Benchmark for NaHF2 (R-3m)

Entropy at 300 K. Calculations give 89.28 J/(K mol NaHF2) with PET-OMAD-S (machine-learned potential) and 87.64 J/(K mol NaHF2) with GGA-PBEsol. In the lab it is 90.9 J/(mol K) (standard entropy, 298 K).

Lattice constant c. Calculations give 13.77 Å with GGA-PBEsol, 13.87 Å with GGA-PBE and 13.74 Å with r²SCAN. Experiment gives 13.76 Å (298 K, X-ray powder diffraction with a tungsten internal standard) and 13.75 Å (diffraction).

Volume. Calculations give 10.95 Å³/atom with DFT-LDA, 12.11 Å³/atom with PET-OMAD-S (machine-learned potential), 12.32 Å³/atom with SevenNet-0 (machine-learned potential), 11.62 Å³/atom with r²SCAN, 11.62 Å³/atom with PBEsol+D3(BJ), 11.66 Å³/atom with PET-MAD-S 1.6 (machine-learned potential), 12.51 Å³/atom with GGA-PBE, 11.99 Å³/atom with HSE, 11.7 Å³/atom with N12, 12.32 Å³/atom with PBE+D3(BJ), 12.09 Å³/atom with LC-ωPBE, 12.1 Å³/atom with revTPSS, 11.88 Å³/atom with optB86b-vdW and 11.92 Å³/atom with GGA-PBEsol. Experiment gives 11.98 Å³/atom (diffraction).

Heat capacity at 300 K. Calculations give 71.08 J/(K mol NaHF2) with PET-OMAD-S (machine-learned potential) and 70.56 J/(K mol NaHF2) with GGA-PBEsol. Measurements give 75 J/(mol K) (heat capacity, 298 K) and 75.02 J/(mol K) (heat capacity, 298 K).

Lattice constant a. Calculations give 3.487 Å with GGA-PBEsol, 3.535 Å with GGA-PBE and 3.426 Å with r²SCAN. In the lab it is 3.474 Å (diffraction).